Calculated properties

Q: What does r2SCAN give for ThAl₂SrO₆ (R32)?
A: The ΔEf is -3.53 eV/atom.

Task: estimate the PBE result for TaMo2Ge3Si3 (P4/nmm).
Answer: magnetic moment 0.00 μ_B/atom

Q: What does PBEsol, with HSE06's band energies give for Mg₆SbPN₂ (P4/mmm) (carriers: electrons)?
A: The share of electron resistivity from LA and TA phonon scattering (nearest 5%) is 0.0 % and the HSE06 electron DOS effective mass is 0.47 m_0.

Task: estimate the Boltzmann equation in PET-MAD, on a structure that the potential relaxed and DFT didn't result for Hg₂PbTe₂Br₂ (I2₁2₁2₁) (temperature: 300).
Answer: off-diagonal fraction κOD/κL at 300 K (phonon Boltzmann transport, MLFF) 24 %, τ_4ph⁻¹/τ_tot⁻¹ for heat-carrying phonons at T = 300 K (machine-learned potential, Boltzmann equation) 19 % and mean free path above which phonons carry half of the heat at 300 K (Boltzmann transport, machine-learned potential) 15.1 nm

Task: estimate the r2SCAN linear response, mean field result for NiCN₂ (Pnnm).
Answer: Néel temperature in the mean-field approximation (linear response) 217 K

Q: What does r2SCAN+rVV10 give for Sn₂SiS₄ (P2₁/c)?
A: The magnetic moment is 0.00 μ_B/atom.

Q: What does r2SCAN give for Mo₂ZnLi₂N₄ (R-3m)?
A: The ΔEf is -0.60 eV/atom.

Q: What does HSE06 give for CaNaP (F-43m)?
A: The calculated minimum vertical gap between the valence and conduction bands is 2.76 eV.

Task: estimate the PET-OMAD-S (machine-learned potential) result for MgAg2In (Fm-3m).
Answer: lowest Γ-point phonon frequency excluding acoustic modes (imaginary reported as negative) 80.40 cm⁻¹

Task: estimate the PBEsol result for tetragonal SiS₂ (I-42d).
Answer: V/N 21.7 A^3/atom
As measured, it has a volume of 21.34 Å³/atom (diffraction).

Q: What does r2SCAN give for Bi₃Zr₅P (P6₃/mcm)?
A: The volumetric mass density is 9.24 g/cm3, the ΔE vs. competing phases is 27 meV atom⁻¹, the crystal binding energy relative to isolated atoms is 5.02 eV/atom and the electronic DOS g(EF) is 0.75 per eV per atom.

Q: What does PET-OMAD-S (machine-learned potential) give for rock-salt CsI (remark: without LO-TO splitting)?
A: The highest Γ-point phonon frequency is 58 cm⁻¹.
As measured, CsI (Pm-3m) has a highest zone-centre phonon of 63.7 cm⁻¹ (give or take 1.7).

Task: estimate the r2SCAN+D3(BJ) result for a two-dimensional crystal of 3R-NbS₂ (R3m) (N = 5 layers).
Answer: energy of cleavage 0.47 J/m^2

Task: estimate the PBE result for TiPbO₃ (P4mm) (pressurized to 8 GPa).
Answer: direction-averaged hole mass mh (harmonic mean) 0.452 m_0

Q: What does r2SCAN give for Na₄K₂S₃ (I4/mmm)?
A: The magnetic moment is 0.00 μ_B/atom.

Q: What does LDA give for NiSi₃P₄ (I-42m) (-1% isotropic strain within the (001) plane)?
A: The energy relative to the unstrained structure is 2.007 meV atom⁻¹ and the mean in-plane stress σ∥ (positive = tensile) is -1.787 GPa.

Q: What does PBE+D3(BJ) give for a two-dimensional crystal of TiSSe (P6₃mc) (1L)?
A: The energy of cleavage is 0.50 J/m^2.

Task: estimate the HSE06 result for CdHoCsTe₃ (Cmcm) (remark: 4f levels left out).
Answer: calculated E_gap 2.27 eV

Q: What does r2SCAN+rVV10 give for AlNdTeO₆ (P-31c) (remark: 4f moments left out)?
A: The magnetic moment is 0.00 μ_B/atom.

Task: estimate the r2SCAN result for Ga₅Ru₆Pa₃ (Immm).
Answer: volumetric mass density 11.34 g/cm3, crystal binding energy relative to isolated atoms 5.46 eV/atom and electronic DOS g(EF) 0.529 per eV per atom

Task: estimate the PBEsol result for TiSiC₂ (P-4m2) (-2% isotropic strain within the (110) plane).
Answer: V/N 11.4 A^3/atom

Task: estimate the r2SCAN result for FeLaN₂ (P3₁21).
Answer: ΔEf -1.01 eV/atom

Q: What does r2SCAN give for chalcopyrite MgSiN₂?
A: The ε∞ (r2SCAN) is 4.16.

Task: estimate the PBEsol result for Ba2RuTaO6 (Fm-3m).
Answer: lowest Γ-point phonon frequency excluding acoustic modes (imaginary reported as negative) 120.7 cm⁻¹